First-principles data

We ran r2SCAN+rVV10 on Ni₂SbTe₂ (P6₃/mmc) and found that its volume per atom is 20.8 Å^3/atom. As measured, it has a volume of 20.63 Å³/atom (diffraction).